With r²SCAN, we obtain for tetragonal Nb5AlP2 in No. 140 a volume per atom of 16 Å3/atom.
Calculations on Ag in Fm-3m (+0.75% biaxial strain in the (111) plane) with LAK (remark: doubtful: the k-mesh, or the interpolation on it, may be too coarse) yield a volume per atom of 20 Å3/atom. As measured, unstrained Ag (Fm-3m) has a volume of 17.05 Å³/atom (293 K, diffraction).
Calculations on tetragonal Sn2CrTe2F2 in No. 115 (+3% biaxial strain in the (001) plane) with PET-OMat-S (machine-learned potential) (remark: not the ground state) yield a volume per atom of 24 Å3/atom.
With r²SCAN, we obtain for SrCo2Si in P63/mmc a volume per atom of 19 Å3/atom.
Calculations on monoclinic Ca2ZnAsN in No. 11 with r²SCAN yield a volume per atom of 20 Å3/atom.
Calculations on hexagonal TiMoS4 in No. 187 with GFN1-xTB (tight binding) (remark: doubtful: it relaxed to a cell whose proportions differ from the given one's by over 8%) yield a volume per atom of 18 Å3/atom.
Calculations on hexagonal Ti2Co12P7 in No. 174 with r²SCAN yield a volume per atom of 11 Å3/atom.
Calculations on Sr2Cd4AlInSi2 in C2 (at 1 GPa) with r²SCAN yield a volume per atom of 23 Å3/atom.
Calculations on monoclinic Ge(SeO3)2 in No. 14 with r²SCAN yield a volume per atom of 14 Å3/atom.
Calculations on Y4MnIn in C2/m with r²SCAN yield a volume per atom of 28 Å3/atom.
With r2SCAN+D3(BJ), we obtain for C14H4Te12 in P21 a volume per atom of 22 Å3/atom.
Calculations on monoclinic Pt2CuAu in No. 12 with r²SCAN yield a volume per atom of 15 Å3/atom.
Calculations on hexagonal PbZnSSe in No. 186 (at 1 GPa) with r2SCAN+rVV10 yield a volume per atom of 25 Å3/atom.
Calculations on orthorhombic Sc4ZrP5 in No. 71 with r²SCAN yield a volume per atom of 19 Å3/atom.
With r2SCAN+rVV10, we obtain for SrLa2GaN in P4/mmm a volume per atom of 26 Å3/atom.
Calculations on tetragonal ZrNi12Al3 in No. 123 with r²SCAN yield a volume per atom of 11 Å3/atom.
With r²SCAN, we obtain for Pd7InSb2 in I4/mmm a volume per atom of 18 Å3/atom.
With r²SCAN, we obtain for Hf4ZrTiN4O6 in Cm (at 6 GPa) a volume per atom of 13 Å3/atom.
Calculations on hexagonal K3P (potassium phosphide) in No. 194 with r2SCAN+rVV10 yield a volume per atom of 34 Å3/atom.
With PET-OMat-S (machine-learned potential), we obtain for rhombohedral InGeP in No. 160 a volume per atom of 24 Å3/atom.
Calculations on chalcopyrite BeSiP2 with r²SCAN yield a volume per atom of 17 Å3/atom.
Calculations on Pd3Sn in Pmmn with r2SCAN+rVV10 yield a volume per atom of 16 Å3/atom. In the lab, Pd3Sn (Pm-3m) shows a volume of 15.71 Å³/atom (diffraction).
With r²SCAN, we obtain for orthorhombic ErCoSi in No. 62 a volume per atom of 16 Å3/atom.
With r²SCAN, we obtain for tetragonal Sr2CuAu3Ga4 in No. 115 a volume per atom of 21 Å3/atom.
With r²SCAN, we obtain for tetragonal La2YGaC in No. 123 a volume per atom of 26 Å3/atom.
Calculations on orthorhombic NiSnSb in No. 31 with r²SCAN yield a volume per atom of 21 Å3/atom.
With r2SCAN+SOC, we obtain for V5Pd in Cmmm (at 4.5 GPa) a volume per atom of 13 Å3/atom.
With r²SCAN, we obtain for tetragonal La2RhPt3Sn4 in No. 115 a volume per atom of 23 Å3/atom.
Calculations on tetragonal WCrO6 in No. 129 (at 10 GPa) with PBEsol yield a volume per atom of 12 Å3/atom.
With r²SCAN, we obtain for tetragonal YZr8Al3 in No. 123 a volume per atom of 22 Å3/atom.
With r²SCAN, we obtain for orthorhombic BaSeBr in No. 71 (-4.5% uniaxial strain along [010]) a volume per atom of 36 Å3/atom.
With optB88-vdW, we obtain for hexagonal AuInO2 in No. 194 a volume per atom of 15 Å3/atom.